- CsBaPaO4 (I4mm): r²SCAN in-plane electron effective mass m*_ab 18 m0
- AlSiTe3 (C2/m), +1.5% biaxial strain in the (001) plane, other dimensions held: HSE06 calculated band gap 1.71 eV
- RbNbS2 (P-6m2): MACE-MPA-0+D3(BJ) (machine-learned potential) polycrystalline shear modulus in the Voigt-Reuss-Hill approximation 47.56 GPa, E_Hill 121.5 GPa, C11 167.3 GPa, C12 74.02 GPa, C13 41.74 GPa, C33 169.1 GPa
- ScAg7 (Fm-3m): r²SCAN electronic DOS at the Fermi energy 0.29 per eV per atom
- Au2GeBi2 (P-1): r²SCAN Au 5d partial density of states at the Fermi level per eV per Au atom 0.093, Ge 4s partial density of states at the Fermi level per eV per Ge atom 0.074, Ge 4p partial density of states at the Fermi level per eV per Ge atom 0.35, Bi 6s partial density of states at the Fermi level per eV per Bi atom 0.027, Bi 6p partial density of states at the Fermi level per eV per Bi atom 0.54
- RaReF6 (R-3m): r²SCAN effective density of states at the valence band edge at room temperature 3.4e+21 cm⁻³, energy separation to the next valence band of the same spin 0.00 eV
- Y2Ni3IrGe4 (P-4m2): r²SCAN shortest Ni–Ge bond length 2.32 Å, shortest Ir–Ge bond length 2.45 Å, shortest Y–Ge bond length 3.09 Å
- SmOBr (P4/nmm): r2SCAN+rVV10 E_form -3.25 eV/atom [measured: formation enthalpy -941.3 kJ/mol, or -3.252 eV per atom (with estimated heat capacities, at 298 K, by Knudsen effusion)]
- elpasolite Cs2NaErF6: r2SCAN, quasi-harmonic to first order r²SCAN orientation-averaged coefficient of linear thermal expansion at room temperature 29.8 ×10⁻⁶ K⁻¹, thermodynamic Gruneisen parameter γ_th at room temperature from the r2SCAN meta-GGA 1.59, r2SCAN thermal pressure coefficient at room temperature 3.30 MPa/K
- MnZrTaO6 (P42nm): r2SCAN+U (remark: has imaginary modes; without LO-TO splitting) highest optical phonon frequency at Γ 807 cm^-1
- orthorhombic AgInS2, Ni-for-In substitution: r2SCAN with HSE06 band edges (remark: further charges may be stable) 300 K emission peak width (FWHM) for capture of a VBM hole by the -1 charge state 0.25 eV
- BaMnMoO6 (P312): r2SCAN+U bulk modulus B 101 GPa
- Rb3InS3 (C2/m): r2SCAN+rVV10 and r2SCAN centre of the most intense infrared absorption band 331 cm^-1, intensity of the strongest infrared line 269 km/mol, ΣI_IR 1323 km/mol, highest longitudinal-optic (LO) polar mode frequency 359 cm^-1
- Rh5PtAl6 (Cmmm): GGA-PBEsol (remark: without LO-TO splitting) highest optical phonon frequency at Γ 399 cm^-1
- MnCo2NiN (P4/mmm): r²SCAN electronic DOS at the Fermi energy 0.57 per eV per atom
- KSbO(OH)4 (P-1): r²SCAN E(VB) − E(VB−1) 0.11 eV